First-principles data

UCo$_{2}$N$_{2}$ [Pmmn, orthorhombic]; DFT (r2SCAN) (remark: the magnetic order is undecided); largest atomic magnetic moment: 2.02 μ_B; magnetization: 0.55 T; absolute value of the spin polarization at E$_{F}$: 79 %; energy by which FM order is favored over the best competing order: -9 meV per magnetic atom
NiMo$_{5}$P$_{2}$ [I4/mcm, tetragonal]; r²SCAN+rVV10 (remark: the magnetic order is undecided); largest atomic magnetic moment: 0.33 μ_B; magnetization: 0.00 T; absolute value of the spin polarization at E$_{F}$: 0.00 %; energy by which FM order is favored over the best competing order: -1 meV per magnetic atom
V$_{2}$KTe$_{3}$ [P2$_{1}$/m, monoclinic]; r²SCAN+rVV10 (remark: the magnetic order is undecided); largest atomic magnetic moment: 2.39 μ_B; magnetization: 0.34 T; energy by which FM order is favored over the best competing order: -49 meV per magnetic atom
TbBiV2W2O12 [Pc]; r²SCAN+U (remark: 4f moments left out); largest atomic magnetic moment: 1.48 μ_B; magnetization: 0.22 T; energy by which FM order is favored over the best competing order: 2 meV per magnetic atom
Ti$_{4}$GdC$_{2}$O$_{4}$ [Cmcm, orthorhombic]; DFT (r2SCAN) (remark: the magnetic order is undecided); largest atomic magnetic moment: 6.85 μ_B; magnetization: 0.68 T; absolute value of the spin polarization at E$_{F}$: 4 %; energy by which FM order is favored over the best competing order: 0.0 meV per magnetic atom
Sn$_{3}$AgTi$_{5}$ [P6$_{3}$/mcm, hexagonal]; DFT (r2SCAN) (remark: the magnetic order is undecided); largest atomic magnetic moment: 0.61 μ_B; magnetization: 0.15 T; absolute value of the spin polarization at E$_{F}$: 2 %; energy by which FM order is favored over the best competing order: 2 meV per magnetic atom
orthorhombic CoNd2BaO5 [Immm]; hybrid DFT (HSE06) (remark: 4f moments left out); largest atomic magnetic moment: 2.49 μ_B; magnetization: 0.00 T; vs measured: ordered moment = 3.08 μB (for Co, 1.5 K, neutron powder diffraction)
Ga$_{5}$Fe$_{3}$O$_{12}$ [P2$_{1}$, monoclinic]; DFT (r2SCAN); largest atomic magnetic moment: 3.76 μ_B; magnetization: 0.00 T; energy by which FM order is favored over the best competing order: -166 meV per magnetic atom
Ni3SnO5 [Pc]; r²SCAN+U+rVV10; largest atomic magnetic moment: 1.67 μ_B; magnetization: 0.25 T; energy by which FM order is favored over the best competing order: -75.6 meV per magnetic atom
Ga$_{8}$CoMn [Pm$\bar{3}$m, cubic]; DFT (r2SCAN); largest atomic magnetic moment: 2.14 μ_B; magnetization: 0.16 T; absolute value of the spin polarization at E$_{F}$: 47 %; energy by which FM order is favored over the best competing order: 114.7 meV per magnetic atom
hercynite (iron aluminate); DFT (r2SCAN); largest atomic magnetic moment: 3.24 μ_B; magnetization: 0.00 T; energy by which FM order is favored over the best competing order: -25 meV per magnetic atom
FeMnSe$_{2}$I [P$\bar{1}$, triclinic]; r²SCAN+rVV10; largest atomic magnetic moment: 4.46 μ_B; magnetization: 0.00 T; absolute value of the spin polarization at E$_{F}$: 0.00 %; energy by which FM order is favored over the best competing order: -127 meV per magnetic atom
VPd6Au [Fm-3m]; DFT (r2SCAN); largest atomic magnetic moment: 2.15 μ_B; magnetization: 0.17 T; absolute value of the spin polarization at E$_{F}$: 46 %; energy by which FM order is favored over the best competing order: 60 meV per magnetic atom
RuGa$_{2}$O$_{6}$ [P321, trigonal]; DFT (r2SCAN); largest atomic magnetic moment: 1.16 μ_B; magnetization: 0.26 T; absolute value of the spin polarization at E$_{F}$: 100 %; energy by which FM order is favored over the best competing order: 27 meV per magnetic atom
ZrCu$_{2}$O$_{5}$ [I4/mcm, tetragonal]; DFT (r2SCAN); largest atomic magnetic moment: 0.24 μ_B; magnetization: 0.18 T; absolute value of the spin polarization at E$_{F}$: 43 %; energy by which FM order is favored over the best competing order: 40 meV per magnetic atom
SnCu$_{16}$Sr$_{7}$O$_{24}$ [Pmm2, orthorhombic]; r²SCANh; largest atomic magnetic moment: 0.63 μ_B; magnetization: 0.00 T